First-principles data

r²SCAN+D3(BJ) predicts that hexagonal NbW₃Se₆Te₂ (space group P-6m2) (uniaxially strained by -1.6% along [1-100]) has a volume per atom of 21.8 A^3/atom.

r²SCAN+U+rVV10 gives monoclinic Cs₃AgCu₂Cl₈ (space group C2/m) a volume per atom of 29.4 A^3/atom.

r2SCAN gives Cu4In2Sn (space group R-3m) (at 3 GPa) a volume per atom of 16.8 A^3/atom.

r²SCAN+U predicts that a random substitutional alloy of LaTiₓY₁₋ₓO₃ (x = 0.625) (space group Pnma) has a volume per atom of 13.7 A^3/atom.

Experimentally, GeO2 (P42/mnm) has a volume of 9.21 Å³/atom (diffraction). r2SCAN predicts that orthorhombic germania (GeO₂) (space group Fdd2) has a volume per atom of 15.3 A^3/atom.

PET-OMat-S (machine-learned potential) gives tetragonal Nb₆WZn (space group I4/mmm) a volume per atom of 17.6 A^3/atom.

r2SCAN gives monoclinic Sc₃In₃Al₂N₈ (space group P2/m) (uniaxially strained by -3% along [010]) a volume per atom of 10.9 A^3/atom.

When Rb4SnO4 (P-1) is measured, the volume is 22.45 Å³/atom (293 K, diffraction). r2SCAN predicts that Rb4SnO4 (space group P-1) has a volume per atom of 22.6 A^3/atom.

r²SCAN+rVV10 predicts that triclinic V₃Se₅ (space group P-1) has a volume per atom of 20.0 A^3/atom.

r2SCAN gives monoclinic SrZn₂Sn₂ (space group C2/m) a volume per atom of 24.5 A^3/atom.

PBEsol predicts that rhombohedral K₂PbSnCl₆ (space group R3) has a volume per atom of 31.8 A^3/atom.

r²SCAN+rVV10 predicts that trigonal Li₃TlGa₂O₆ (space group P-31m) has a volume per atom of 10.6 A^3/atom.

HSE06+D3 gives rhombohedral Bi₃SbSe₆ (space group R3m) a volume per atom of 26.9 A^3/atom.

r²SCAN+rVV10 gives Li4Tl2BiSb (space group P63/mmc) a volume per atom of 22.2 A^3/atom.

PBEsol predicts that triclinic Mg₂Zn₃CdSe₄Te₂ (space group P1) has a volume per atom of 26.4 A^3/atom.

As measured, ThC2 (C2/c) has a volume of 14.69 Å³/atom (diffraction). MS2 gives α-thorium dicarbide (space group C2/c) a volume per atom of 15.3 A^3/atom.